Calculated properties

formula & symmetry & case & observed & theory & mean atomic volume [Å³/atom] \\
\hline
Rh$_{4}$Pd$_{2}$Sn$_{2}$B & I4/mmm, No. 139 & - & - & r2SCAN & 14.6 \\
LaIrSb & P-62m & - & - & r2SCAN & 23.2 \\
CsRbSrSe$_{2}$O$_{8}$ & R3m, No. 160 & - & - & MS1 & 17.9 \\
BaMg2PtGa & P4/mmm & - & - & r2SCAN & 25.5 \\
Heusler Rh$_{2}$CuSn & - & - & volume = 14.51 Å³/atom (diffraction) & r2SCAN & 14.6 \\
Sc$_{4}$ZrN$_{4}$ & I4/m, No. 87 & - & - & r2SCAN & 12.9 \\
Y3PdZn2 & P4/mmm & - & - & AM05 & 21.5 \\
TiMoN & Pmn2$_{1}$, No. 31 & - & - & PET-OMAD-S (machine-learned potential) & 11.7 \\
TaPt & Pmma & - & - & PBEsol & 15.9 \\
KBiCuBr$_{6}$ & C2, No. 5 & - & - & r²SCAN+U+rVV10 & 33.3 \\
HfZrSi & P4/nmm, No. 129 & - & - & r2SCAN & 19.2 \\
Y6Si2TeSe3 & C2/m & - & - & r²SCAN+rVV10 & 25.2 \\
Tl$_{3}$Dy$_{3}$PaS$_{8}$ & R$\bar{3}$m, No. 166 & - & - & r²SCAN+rVV10 & 27.5 \\
ordered Si$_{0.5}$Ge$_{0.125}$Sn$_{0.375}$ & Pmm2, No. 25 & +0.8% equibiaxial strain in (010) & - & HSE06 & 25.7 \\
CuRhPt4Al6 & I4/mmm & - & - & PBEsol & 14.1 \\
PrMg$_{5}$ & P6/mmm, No. 191 & - & - & revTPSS & 25.3 \\
GeBi2Te4 & R-3m & - & volume = 29.61 Å³/atom (diffraction) & r²SCAN+rVV10 & 32.5 \\
La$_{4}$Sc$_{4}$Ge$_{4}$CN & Cmmm, No. 65 & - & - & PET-OMat-S (machine-learned potential) & 22.8 \\
PdH & R3m, No. 160 & - & PdH (Fm-3m): volume = 8.52 Å³/atom (diffraction) & r2SCAN & 9.2 \\
Li$_{2}$RhGe$_{2}$ & R$\bar{3}$m, No. 166 & - & - & r2SCAN & 13.7 \\
NbW$_{6}$Al & P4/mmm, No. 123 & - & - & PBEsol & 15.8 \\
ordered CdS$_{0.4}$Se$_{0.6}$ & I4/mmm, No. 139 & uniaxial strain ε = -3.6% along [001] & - & PET-OMat-S (machine-learned potential) & 22.3 \\
delafossite AgAlO2 & R-3m & +1.5% biaxial strain in the (10-10) plane & unstrained AgAlO2 (P63/mmc): volume = 11.09 Å³/atom (diffraction) & PBEsol & 11.2 \\
UNi$_{4}$In & F$\bar{4}$3m, No. 216 & uniaxial strain ε = +1.5% along [110] & - & PBEsol & 13.9 \\
ScHf5Zr2 & Fmm2 & - & - & r2SCAN & 22.8 \\
La$_{3}$Co$_{4}$Ni$_{11}$ & Cmmm, No. 65 & - & - & r2SCAN & 14.3 \\
MgZnNi$_{3}$O$_{8}$ & R$\bar{3}$m, No. 166 & - & - & r²SCAN+U & 10.5 \\
ordered Sn$_{2.5}$Si$_{1.5}$Pb & Imm2, No. 44 & - & - & r2SCAN & 31.2 \\
TlAg$_{2}$AuBr$_{6}$ & P1, No. 1 & - & - & r²SCAN+rVV10 & 30.4 \\
Rb$_{2}$Cd$_{2}$Si$_{2}$O$_{7}$ & P$\bar{3}$1m, No. 162 & - & - & r2SCAN & 13.5 \\
Cs$_{3}$Sm$_{2}$TbTe$_{6}$ & C2/m, No. 12 & - & - & r²SCAN+rVV10 & 39.7 \\
Zr10CrSb4As & I422 & - & - & r2SCAN & 21.3 \\